Calculated properties

monoclinic SbTeS3 (113) surface in P21/m by r2SCAN+rVV10 → work function φ 4.9 eV
Sc3PdPt2In3 in P-62m, (11-21) surface, ending in half a plane of Pd over 2 Pt by DFT-r2SCAN → work function φ 4.0 eV
tetragonal DyZn12 (110) surface in I4/mmm, terminated by half a plane of Zn, with 2 Zn and 2 Zn beneath by DFT-r2SCAN → work function φ 4.3 eV
tetragonal Mg4Zr5 (100) surface in I4/mmm, 18.8 Å thick by DFT-HSE06 → work function φ 3.2 eV
Y2Hf2N3 in C2/m, (001) surface by DFT-r2SCAN → work function φ 3.8 eV
orthorhombic Co3Al2B2 (100) surface in Cmmm, 5.8 Å thick by vdW-DF-C09 (remark: doubtful: the cells may differ in a second way, such as a distortion that only some of them made, so their differences needn't come from the stated change) → work function φ 4.4 eV
cubic LaMn7O12 (110) surface in Im-3, terminated by 2 O, with O beneath by DFT-r2SCAN → work function φ 4.7 eV
Au in C2/m, (100) surface, 8.9 Å film by rMS-RPBEl → work function φ 5.0 eV [experiment: Au (Fm-3m): work function = 5.22 eV ((100) face)]
orthorhombic ordered InP0.4Sb0.6 (010) surface in Immm, 11.5 Å thick by BEEF-vdW → work function φ 4.5 eV
tetragonal Ta5B2P (110) surface in I4/mcm, terminated by 2 Ta, with B beneath by DFT-r2SCAN → work function φ 3.4 eV
orthorhombic CaNiPt (110) surface in Imma, Ca-terminated, with NiPt beneath by DFT-r2SCAN → work function φ 2.6 eV
Fe3Ir8, (100)-oriented slab, parent-cubic {510} orientation, with a thickness of about 8 Å by DFT-PBEsol → work function φ 5.1 eV
hexagonal Sc3ZnGa3Ge2 (10-10) surface in P-62m, 11.8 Å thick by DFT-PBEsol → work function φ 3.5 eV
KY3Te4 in R-3m, (01-18) surface by r2SCAN+rVV10 → work function φ 3.1 eV
tetragonal Zr3TaW2TcNiC4 (110) surface in P4mm, spin polarisation off by DFT-PBEsol → work function φ 4.2 eV
monoclinic Zr4PtSi4 (10-1) surface in C2/m by DFT-r2SCAN → work function φ 3.5 eV